compound & space group & system & method & remark & result & measured \\
\hline
Mn(SO$_{4}$)(OH) & C2/c, No. 15 & - & PBE+U & - & calculated band gap 1.47 eV & - \\
Cu2ZnSiS4 & Pmn21 & temperature: 300, bands: hse06, carriers: holes, doping: 19 & AMSET (r²SCAN's bands fitted to HSE06's, with spin-orbit coupling) & - & Seebeck coefficient with 10¹⁹ holes per cm³ at 300 K by AMSET 322 μV/K & - \\
Ni2SiAl & P4/mmm & - & DFT-PBE & without LO-TO splitting & highest zone-center phonon 350 cm⁻¹ & - \\
MgFe3O5 & Cmcm & - & r²SCAN+U & - & density 5.03 g/cm³ & - \\
CsNaPtAs$_{2}$ & Cmcm, No. 63 & - & DFT-HSE06 & - & calculated least direct gap 1.18 eV & - \\
KPd$_{3}$Bi$_{4}$ & P$\bar{3}$m1, No. 164 & - & DFT-PBEsol & - & formation energy -0.31 eV per atom & - \\
RuNb$_{3}$Se$_{6}$ & P6$_{3}$22, No. 182 & - & DFT (LDA) & - & volume 18.5 Å³ per atom & - \\
hexagonal MoP & - & at 4 GPa & DFT-PBEsol & - & bulk modulus 256 GPa & MoP (WC-type hexagonal, P-6m2): bulk modulus = 213 GPa (powder, 300 K, high-pressure synchrotron XRD) \\
NaFe$_{4}$S$_{4}$ & P1, No. 1 & - & r²SCAN+rVV10 & - & calculated band gap 0.26 eV & - \\
RbTlWO4 & C2 & - & DFT-r2SCAN & - & magnetic moment 0.00 μB per atom & - \\
HfTe3 & Cmcm & - & r²SCAN, from the optical spectrum & - & plasma energy of the free electrons 5.11 eV & - \\
V$_{3}$W$_{2}$Os$_{3}$ & P$\bar{4}$m2, No. 115 & - & DFT-r2SCAN & - & formation energy -0.17 eV per atom & - \\